Calculated properties

## Cr3SiB4 in Pmmm
DFT-r2SCAN results
average Bader charge of Cr: 0.85 e
average Bader charge of Si: 0.52 e
average Bader charge of B: -0.77 e

## tetragonal Sr-Mn-Sn compound SrMnSn in P4/nmm
DFT-r2SCAN results
shear modulus G: 30.3 GPa
Young's modulus: 73.5 GPa
Poisson's ratio σ: 0.21
calculated density: 5.15 g/cc
bulk modulus −V(∂P/∂V): 42.4 GPa
universal anisotropy index (5G_V/G_R + K_V/K_R − 6): 0.29

## orthorhombic Ba2Sr2Li3AgAs4 in Imm2
MS1 results
remark: doubtful: it includes the strain energy of another functional's geometry
ΔH_mix relative to Ba4Li3AgAs4 (Imm2) and Sr4Li3AgAs4 (Imm2): 7.519 meV atom⁻¹

## Bi2S3 in R-3c
DFT-HSE06 results
calculated density: 6.132 g/cc
mean nearest-neighbor separation: 2.748 Å
lattice parameter a: 7.207 Å
unit cell dimension c: 18.57 Å
average distance from the S site to its 8 nearest neighbors: 3.244 Å
expt.: Bi2S3 (Pnma): density = 6.73 g/cm³

## monoclinic Cs(BF4)2 in C2/m
DFT-HSE06 results
maximum absolute site-projected moment within F spheres: 0.40 Bohr magnetons

## monoclinic KS2O3 in Cc, nitrogen-for-oxygen substitution, site 4a at 0.12 0.06 0.44, in the growth that favours it most
r2SCAN with HSE06 band edges results
E_f(q = +1, E_F = E_VBM): 2.59 eV
E_f(q = 0, E_F = E_VBM): 3.93 eV
E_f(q = -1, E_F = E_VBM): 6.08 eV

## tetragonal AgGaS2, +2.4% uniaxial strain along [110]
DFT-HSE06 results
calculated E_g: 2.23 eV
expt.: unstrained AgGaS2 (I-42d): band gap = 2.73 eV

## triclinic C12H9ClN4OS in P-1
r2SCAN+rVV10 results
convex hull distance ΔE_hull: 260 meV atom⁻¹
cohesive energy per atom: 5.08 eV atom⁻¹
calculated density: 1.65 g/cc

## monoclinic Ag2HgSnSeS3 in Cm
DFT-r2SCAN results
shear modulus G: 14 GPa
Young's modulus: 37.7 GPa

## orthorhombic Y-Pt-Cu-Ga compound Y2PtCuGa4 in Amm2
DFT-r2SCAN results
absorption cross section per particle volume (C_abs/V) for a small sphere immersed in water, 400 to 700 nm: 14 μm²/μm³
absorption cross section per particle volume (C_abs/V) for a small sphere immersed in water, 700 to 1350 nm: 4.3 μm²/μm³

## cubic KMgF3 (100)/cubic SrTiO3 (100)
r2SCAN+rVV10 results
ideal work of separation: 1.94 J m-2
shortest distance across the interface: 1.98 Å
interface dipole: 0.885 eV

## RhAsO4 in I41md
DFT-r2SCAN results
average Bader charge of Rh: 1.52 e
average Bader charge of As: 2.78 e
average Bader charge of O: -1.08 e

## orthorhombic ZrNb2C2 (zirconium niobium carbide) in Immm
DFT-HSE06 results
DOS near E_F (about ±0.2 eV): 0.241 states/eV per atom

## orthorhombic UO2Br2 in Pnma
DFT-r2SCAN results
calculated direct gap E_g^dir: 1.55 eV
calculated SOC-corrected band gap: 1.22 eV

## tetragonal Fe-Rh-Al compound Fe3Rh12Al in P4/mmm
DFT-r2SCAN results
ρλ along the worst axis: 17.1 ×10⁻¹⁶ Ω m²
spin polarisation of the current: 4 %

## non-crystalline Si0.44Ta0.32Y0.24O2.04
a learned potential results
mass density (ρ): 4.744 g/cc
number density: 69.878 atoms/nm³
coordination number averaged over all cations: 5.119

## monoclinic BaN6 (barium nitride) in P21/m
DFT-r2SCAN results
volume: 16.2 Å^3/atom

## orthorhombic MgTaNbO6 (magnesium tantalum niobium oxide) in P21212
DFT-r2SCAN results
maximum longitudinal piezoelectric modulus e: 0.00 C/m2
largest longitudinal piezoelectric charge coefficient: 0.0 pC/N
maximum shear piezoelectric response d_shear: 0.5 pC/N
magnitude of d_h: 0.0 pC/N
maximum longitudinal piezoelectric voltage coefficient: 0.1 mV m/N
maximum piezoelectric coupling k² for the thickness mode: 0.0 %

## monoclinic Y4CTe2Se in P2/m
DFT-r2SCAN results
stiffness matrix element C11: 137 GPa
stiffness matrix element C12: 35.9 GPa
stiffness matrix element C13: 50.1 GPa
stiffness matrix element C22: 148 GPa
stiffness matrix element C23: 51.0 GPa
stiffness matrix element C33: 138 GPa

## rhombohedral NaAg2PuBr6 (sodium silver plutonium bromide) in R-3
DFT-HSE06 results
calculated E_g: 3.27 eV

## monoclinic C8H18N4O4 in P21/c
r2SCAN+rVV10 shifted to the HSE06 gap results
refractive index extrapolated to infinite wavelength: 1.63
ion-clamped dielectric constant: 2.67
refractive index at 589 nm: 1.66
Δn (long-wavelength limit): 0.206
optical anisotropy Δn (589 nm): 0.231
constringence: 42

## tetragonal rutile SnO2, indium-for-tin substitution neighboring an antimony-for-tin substitution
PBE0 results
(+/0) charge transition level above the VBM: 0.65 eV

## I4/mmm NbGa3(001) on P31c Si3N4(10-10)
r2SCAN+rVV10 with HSE06 band edges results
remark: this method failed a lab check: a barrier's change between two metals on one substrate
barrier height Φ_Bn: 4.63 eV
barrier height Φ_Bp: 1.52 eV

## tetragonal Ag2GaAlO4 (silver gallium aluminum oxide) in I-4
DFT-r2SCAN results
ion-clamped dielectric constant: 4.21
ε_0 − ε_∞: 6.16
refr. index: 2.05
birefringence Δn: 0.040
below-bandgap Fresnel reflectance: 0.119
electronic polarisability: 12.9 Å³ per formula unit

## C17H17ClN2O3 in P-1, self-trapped electron
r2SCAN+rVV10 results
trapping energy E_trap: 0.84 eV
level position below the CBM: 2.14 eV
strain energy of the distorted lattice: 1.30 eV

## Ag2HgGeS4 in I-42m
DFT-r2SCAN results
volume: 23.1 Å^3/atom

## monoclinic Ba-Sr-Ir compound BaSr3Ir(100) surface in P21, 2 Sr termination above Ir
r2SCAN+rVV10 results
E_vac − E_F: 2.56 eV

## In0.4375Al0.5625As0.625P0.375/In0.8125Ga0.1875P on In0.8125Ga0.1875P(001)
HSE06 with spin–orbit coupling results
CBM of the second layer relative to the first layer: -0.421 eV
VBM of the first layer relative to the second layer: 0.018 eV
calculated E_g(first layer): 1.931 eV
calculated E_g(second layer): 1.527 eV

## orthorhombic SrZnHf2N4 (strontium zinc hafnium nitride) in Cmcm
DFT-r2SCAN results
electron polaron coupling constant α: 1.39
stabilisation energy of the electron polaron: 87 meV
electron polaron effective mass: 0.75 m0
Fröhlich coupling constant α for holes: 1.34
hole polaron binding energy: 84 meV
polaronic hole mass: 0.71 m0

## monoclinic CsH3PO3F in P21/c
r2SCAN and r2SCAN+rVV10 results
highest polar longitudinal optical phonon frequency: 2832 cm-1

## Cr3BO6 in Pnma
r2SCAN+U results
average on-site force constant of Cr: 381 N/m
average on-site force constant of B: 445 N/m
average on-site force constant of O: 303 N/m

## monoclinic SrMgPaN3 (strontium magnesium protactinium nitride) in P21/m
r2SCAN shifted to the HSE06 gap results
threshold energy for direct absorption of 1 per micrometer: 3.29 eV
calculated absorption onset energy minus bandgap: 0.21 eV
threshold energy for direct absorption of 10 per micrometer: 3.68 eV
optical absorption coefficient for vertical transitions at a wavelength of 589 nm: 0.00 per μm
ideal PCE at 0.5 μm absorber thickness (direct transitions only): 2.3 %